Computed values

- α-Pt<sub>2</sub>Si: DFT-r2SCAN D(E) averaged from about 0.2 eV below to about 0.2 eV above E<sub>F</sub> 0.239 states/eV per atom, Fermi-surface average of v<sub>F</sub> 11.07 10⁵ m/s
- monoclinic InTeCl in C2/m, #12: r2SCAN+rVV10 cell volume per atom 30 A^3/atom
- B2NAs in P-4m2, +2% biaxial strain in the (100) plane: DFT-PBE calculated bandgap energy 0.0 eV
- CaCdClF3 in P4/nmm, ion: Mn2+: a hybrid's calculation of manganese's light (HSE06 ΔSCF on r2SCAN+U's structure, scaled to measurement) Mn²⁺ photoluminescence (PL) energy 2.30 eV
- Ca2BiN in Cmcm: r2SCAN+rVV10 density 5.51 g/cc, E<sub>coh</sub> 3.84 eV atom⁻¹, density of states at the Fermi level 0.149 per eV per atom
- cubic Os<sub>2</sub>TaIn in Fm-3m, #225: DFT-r2SCAN density 17.37 g/cc, E<sub>coh</sub> 6.80 eV atom⁻¹
- orthorhombic Cr<sub>3</sub>O<sub>4</sub> in Immm, #71: DFT-r2SCAN density 5.09 g/cc, decomposition energy (negative if stable) 236 meV/atom, E<sub>coh</sub> 5.20 eV atom⁻¹, density of states at the Fermi level 0.58 per eV per atom
- triclinic TaSbO<sub>4</sub> in P-1, #2: DFT-r2SCAN B<sub>0</sub> 82 GPa
- hexagonal HfRuGe in P-62m, #189: DFT-PBE magnetic moment per atom 0.0 μ_B/atom
- Pd2PtAg in Cmmm: DFT-r2SCAN cell volume per atom 15 A^3/atom
- RuTi2C2N in P-3m1: PET-OMat-S (machine-learned potential) min. optical phonon freq. at Γ (imag. as negative) 112.1 1/cm
- tetragonal NaSrRu<sub>2</sub>O<sub>6</sub> in I4/mmm, #139: DFT-r2SCAN density 5.87 g/cc, decomposition energy (negative if stable) 12 meV/atom, E<sub>coh</sub> 4.97 eV atom⁻¹, density of states at the Fermi level 0.15 per eV per atom